DFT results

Y4AlSeS2 (P2/m) / r²SCAN / bare intraband plasma frequency ħω_p 3.43 eV / lowest principal unscreened plasma frequency 3.01 eV / lowest plasmon energy 12.49 eV / −Re(ε)/Im(ε) at a wavelength of 633 nm 0.10 / solar absorptivity of the opaque material 52 % / fraction of daylight transmitted by a 10-nm-thick film 44 %
Sn2Pd3Se2 (R-3m) / r²SCAN / bare intraband plasma frequency ħω_p 2.91 eV / lowest principal unscreened plasma frequency 2.70 eV / lowest plasmon energy 14.23 eV / solar absorptivity of the opaque material 46 % / fraction of daylight transmitted by a 10-nm-thick film 26 % / hyperbolic bandwidth 0.00 eV
Al4PtYGe2 (R-3m) / r²SCAN / bare intraband plasma frequency ħω_p 3.68 eV / lowest principal unscreened plasma frequency 2.58 eV / lowest plasmon energy 16.42 eV / solar absorptivity of the opaque material 51 % / fraction of daylight transmitted by a 10-nm-thick film 20 % / hyperbolic bandwidth 0.00 eV
Zr5P2Te4 (R-3m) / r²SCAN+rVV10 / bare intraband plasma frequency ħω_p 2.07 eV / lowest principal unscreened plasma frequency 1.02 eV / lowest plasmon energy 18.50 eV / solar absorptivity of the opaque material 49 % / fraction of daylight transmitted by a 10-nm-thick film 27 % / hyperbolic bandwidth 0.00 eV
BaNi2As2 (C2/c) / r²SCAN / bare intraband plasma frequency ħω_p 2.84 eV / lowest principal unscreened plasma frequency 2.52 eV / lowest plasmon energy 13.22 eV / −Re(ε)/Im(ε) at a wavelength of 633 nm 0.28 / solar absorptivity of the opaque material 47 % / fraction of daylight transmitted by a 10-nm-thick film 48 % [experiment: BaNi2As2 (I4/mmm): plasma energy = 4.33 eV (roughly, in the basal plane, from the sum rule up to 7,500 cm⁻¹, at 300 K, by optical reflectance, on a single crystal)]
Au2Zn8Sn (C2/m) / r²SCAN / bare intraband plasma frequency ħω_p 7.78 eV / lowest principal unscreened plasma frequency 6.79 eV / lowest plasmon energy 10.97 eV / −Re(ε)/Im(ε) at a wavelength of 633 nm 2.2 / solar absorptivity of the opaque material 12 % / fraction of daylight transmitted by a 10-nm-thick film 17 %
Ga6NiMg (R-3m) / r²SCAN / bare intraband plasma frequency ħω_p 5.68 eV / lowest plasmon energy 13.82 eV / −Re(ε)/Im(ε) at a wavelength of 633 nm 0.34 / solar absorptivity of the opaque material 25 % / fraction of daylight transmitted by a 10-nm-thick film 12 % / hyperbolic bandwidth 0.00 eV
inverse perovskite InTm3N / r²SCAN / bare intraband plasma frequency ħω_p 3.35 eV / lowest plasmon energy 0.77 eV / threshold photon energy ħω_ib for interband absorption 1.17 eV / energy width of the transparent range above the plasmon 0.40 eV / solar absorptivity of the opaque material 52 % / fraction of daylight transmitted by a 10-nm-thick film 20 %
Hf3C2P (P63/mmc) / r²SCAN / bare intraband plasma frequency ħω_p 4.26 eV / lowest principal unscreened plasma frequency 1.78 eV / lowest plasmon energy 20.43 eV / solar absorptivity of the opaque material 50 % / fraction of daylight transmitted by a 10-nm-thick film 20 % / hyperbolic bandwidth 0.66 eV
In3AuY3Ge2 (P-62m) / r²SCAN / bare intraband plasma frequency ħω_p 3.43 eV / lowest principal unscreened plasma frequency 2.97 eV / lowest plasmon energy 13.53 eV / solar absorptivity of the opaque material 43 % / fraction of daylight transmitted by a 10-nm-thick film 18 % / hyperbolic bandwidth 0.00 eV
PdNi7 (P-6m2) / r²SCAN / bare intraband plasma frequency ħω_p 6.36 eV / lowest principal unscreened plasma frequency 6.07 eV / −Re(ε)/Im(ε) at a wavelength of 633 nm 0.76 / solar absorptivity of the opaque material 27 % / fraction of daylight transmitted by a 10-nm-thick film 21 % / hyperbolic bandwidth 0.00 eV
NiMoSi (Pnma) / r²SCAN / bare intraband plasma frequency ħω_p 2.17 eV / lowest principal unscreened plasma frequency 1.66 eV / lowest plasmon energy 22.55 eV / solar absorptivity of the opaque material 45 % / fraction of daylight transmitted by a 10-nm-thick film 21 % / hyperbolic bandwidth 0.00 eV